Calculations on a V(Ge) center in CuAlGeS4 (space group I-4, tetragonal) with r2SCAN with HSE06 band edges (remark: further charges may be stable) yield a transition level above valence band (+1/0) of 0.61 eV, a transition level below conduction band (+1/0) of 2.36 eV, a transition level above valence band (0/-1) of 2.01 eV, a transition level below conduction band (0/-1) of 0.96 eV, a transition level above valence band (-1/-2) of 2.17 eV and a transition level below conduction band (-1/-2) of 0.80 eV. Calculations on bromoform (CHBr3) (space group P6_3, hexagonal) with DD-RSH-CAM yield a calculated smallest direct gap of 7.191 eV. With r2SCAN+U+rVV10, we obtain for Ni(PF6)2 (space group P-1, triclinic) an elastic constant (C45) of 6.9 GPa, an elastic constant (C46) of -0.4 GPa and an elastic constant (C56) of -3.4 GPa. With r2SCAN+SOC, we obtain for mobile holes (h⁺) in Ca3Ga2As4 (space group Pnnm, orthorhombic) (remark: The undoped crystal's own electrons and holes change the coefficient by 10 μV/K or more up to 10¹⁸ per cm³ at 600 K and up to 10¹⁹ at 900 K, and the second set's often at heavier doping and lower temperature too. Those values, of which some even have their sign reversed, hang on the gap, and on giving electrons and holes the same relaxation time. r2SCAN usually makes a gap too narrow. HSE06 gives these bands a gap of 0.77 eV) a highest power factor over relaxation time (300 K) of 3.6 ×10¹⁰ W/(m K² s), a highest power factor over relaxation time (600 K) of 11 ×10¹⁰ W/(m K² s) and a highest power factor over relaxation time (900 K) of 22 ×10¹⁰ W/(m K² s). Calculations on a V(Al) center in Mg3Al2Si3O12 (space group Ia-3d, cubic) with r2SCAN with HSE06 band edges yield an emission width at 300 K (electron capture at charge -2) of 0.86 eV. Calculations on LaBiSe (space group P4/nmm, tetragonal) with r2SCAN+rVV10 yield a unscreened plasma energy of free electrons of 5.08 eV, a least unscreened plasma energy over polarisations of 0.42 eV, a sunlight absorbed by an opaque piece of 45 %, a daylight through a 10 nm film of 54 % and a mean interband ε2 from 800 to 2500 nm of 7.0. With r2SCAN, we obtain for InAl2P2As (space group I-4m2) (-3% biaxial strain in the (110) plane) a calculated smallest direct gap of 1.881 eV. Calculations on Zr2CrHf2Mn (space group Cmcm, orthorhombic) with r2SCAN yield a formation energy of 0.20 eV per atom. Calculations on Bi migration by the vacancy mechanism in BiSbTe3 (space group P2/m) (charge: 3, path: the easiest) with r2SCAN+rVV10 on a learned potential's paths yield a migration barrier of 1.47 eV. With r2SCAN+rVV10 with HSE06 band edges, we obtain for RbHgF3(110) on CuGaSe2(110) a valence offset (film less substrate) of -1.56 eV and a conduction offset (film less substrate) of -0.70 eV. Calculations on Tl2HgPaBr6 (space group P1, triclinic) with r2SCAN+rVV10 yield a mean electron effective mass of 11.00 electron masses. Calculations on ScSeS (space group C2/m) with r2SCAN+SOC (remark: The undoped crystal's own electrons and holes change the coefficient by 10 μV/K or more up to 10¹⁹ per cm³ at 600 K and up to 10²⁰ at 900 K, and the second set's often at heavier doping and lower temperature too. Those values hang on the gap, and on giving electrons and holes the same relaxation time. r2SCAN usually makes a gap too narrow. HSE06 gives these bands a gap of 0.89 eV) yield a undoped conductivity over relaxation time (300 K) of 0.0025 ×10¹⁸ per Ω m s, a undoped conductivity over relaxation time (600 K) of 0.24 ×10¹⁸ per Ω m s and a undoped conductivity over relaxation time (900 K) of 1.5 ×10¹⁸ per Ω m s. Calculations on BaAl2GeSi (space group P3m1, trigonal) with r2SCAN yield a bulk modulus of 59 GPa. Calculations on Hf3TaN (space group Pmn21) with r2SCAN yield a mean interband ε2 from 800 to 2500 nm of 30. With r2SCAN, we obtain for xenotime-type lanthanum orthophosphate a gap slope with pressure of 51.3 meV/GPa, a calculated gap slope with log volume of -6.05 eV, a calculated least direct gap slope with log volume of -6.05 eV and a hydrostatic bulk modulus of 118 GPa. When LaPO4 (P21/c) is measured, the bulk modulus is 125 GPa (single crystal, high-pressure single-crystal X-ray diffraction). With r2SCAN, we obtain for Ba2TmNbO6 (space group Fm-3m) (remark: has imaginary modes; without LO-TO splitting) a highest zone-center phonon frequency of 811 cm⁻¹. Calculations on Ni2GaSnAl (space group P2_1/m, monoclinic) with r2SCAN+rVV10 yield a volume of 14.8 Å³ per atom. With HSE06 with r2SCAN's spin-orbit shift, we obtain for a vertical BiOCl/SnS heterostructure of monolayers a calculated lower sheet's gap of 2.13 eV and a calculated upper sheet's gap of 3.51 eV. Calculations on zircon-type yttrium arsenate (using the r²SCAN-relaxed structure) with LC-ωPBE yield a calculated least direct gap of 11.89 eV. Calculations on Si(111) with a Zr3Cu4Si2 overlayer with r2SCAN yield an interface energy of 0.53 J/m². With r2SCAN+U, we obtain for ZnCoPdO4 (space group Imma, orthorhombic) (at 600 kelvin) a lattice thermal conductivity (a) of 8.1 W/(m K), a lattice thermal conductivity (b) of 12 W/(m K) and a lattice thermal conductivity (c) of 8.5 W/(m K). Calculations on TiTaB4 (space group P6/mmm, hexagonal) with r2SCAN yield a formation energy of -0.93 eV per atom. Calculations on AgRhF4 (space group C2/c, monoclinic) with r2SCAN yield an elastic constant (C44) of 20.2 GPa, an elastic constant (C55) of 15.6 GPa, an elastic constant (C66) of 8.3 GPa, an elastic constant (C15) of -8.2 GPa, an elastic constant (C25) of -3.0 GPa and an elastic constant (C35) of -19.1 GPa. Calculations on Hf6BAs2 (space group P-62m) with r2SCAN yield a mean Bader charge (Hf) of 0.95 e, a mean Bader charge (B) of -1.93 e and a mean Bader charge (As) of -1.87 e.